compound & symmetry & case & experiment & functional & remark & highest Γ-point phonon frequency [cm⁻¹] \\
\hline
AlGaInAs$_3$ & No. 107 & - & - & PET-MAD-S 1.6 (machine-learned potential) & without LO-TO splitting & 304 \\
In3BSbAs3 & Amm2 & - & - & r²SCAN & without LO-TO splitting & 501 \\
Ga$_2$In$_2$N$_3$Sb & No. 160 & at 16 GPa & - & PBEsol & without LO-TO splitting & 696 \\
ZrSeTe & No. 12 & +0.8% uniaxial strain along [100] & - & rVV10 & without LO-TO splitting & 222 \\
calcium magnesium tungstate & No. 14 & - & highest zone-centre phonon 836 cm⁻¹ (powder, Raman) & r²SCAN & without LO-TO splitting & 833 \\
CrNb$_2$Ti & No. 123 & on the lattice of TiV2Cr & - & MACE-MPA-0 (machine-learned potential) & without LO-TO splitting & 325 \\
GaCa$_3$N & No. 221 & - & - & SevenNet-l3i5 (machine-learned potential) & without LO-TO splitting & 344 \\
cobalt monoboride & No. 62 & - & - & MACE-MPA-0 (machine-learned potential) & without LO-TO splitting & 658 \\
Nb2Mo5 & I4/mmm & - & - & PBEsol & without LO-TO splitting & 258 \\
Rh$_7$W & No. 225 & - & - & GFN1-xTB (tight binding) & without LO-TO splitting & 220 \\
Cu$_2$PbSrO$_2$Te$_2$ & No. 156 & - & - & rVV10 & without LO-TO splitting & 469 \\
pyrochlore Sc2Si2O7 & Fd-3m & -1% biaxial strain in the (111) plane & - & r2SCAN+D3(BJ)-ATM & without LO-TO splitting & 911 \\
ordered In$_{0.5}$Ga$_{0.5}$Bi & No. 122 & - & - & PET-MAD-S 1.6 (machine-learned potential) & without LO-TO splitting & 176 \\
Al$_2$Ir$_3$Ta & No. 123 & - & - & PET-MAD-S 1.6 (machine-learned potential) & without LO-TO splitting & 401 \\
Ag2CdSiS4 & Pmn21 & +0.8% biaxial strain in the (010) plane & - & HSE06 & without LO-TO splitting & 525 \\
α-germanium monotelluride & No. 160 & - & highest zone-centre phonon 127 cm⁻¹ (rhombohedral ferroelectric, Raman scattering) & r2SCAN+rVV10 & without LO-TO splitting & 149 \\